Compound; Symmetry; Theory; Magnetic polarization J (spin only) [T]; expt.
Fe₃Zn₅; Cmmm, orthorhombic; r2SCAN + spin-orbit coupling; 0.83; -
Ba₂Cu₂F₇; P-1, triclinic; r2SCAN + spin-orbit coupling; 0.06; -
NaTiVF₆; C2/c, monoclinic; r2SCAN + spin-orbit coupling; 0.20; -
FeNiRuGe; F-43m, cubic; r2SCAN + spin-orbit coupling; 0.85; -
monoclinic perovskite BiMnO₃; C2/c, monoclinic; r2SCAN + spin-orbit coupling; 0.75; saturation moment per atom 0.72 μB (monoclinic distorted perovskite, ceramic, 5 K, magnetometry)
FeNi₂; C2/m, monoclinic; r2SCAN + spin-orbit coupling; 1.55; FeNi2 (alloy, Fm-3m): saturation moment per atom 1.444 μB (2 K, SQUID)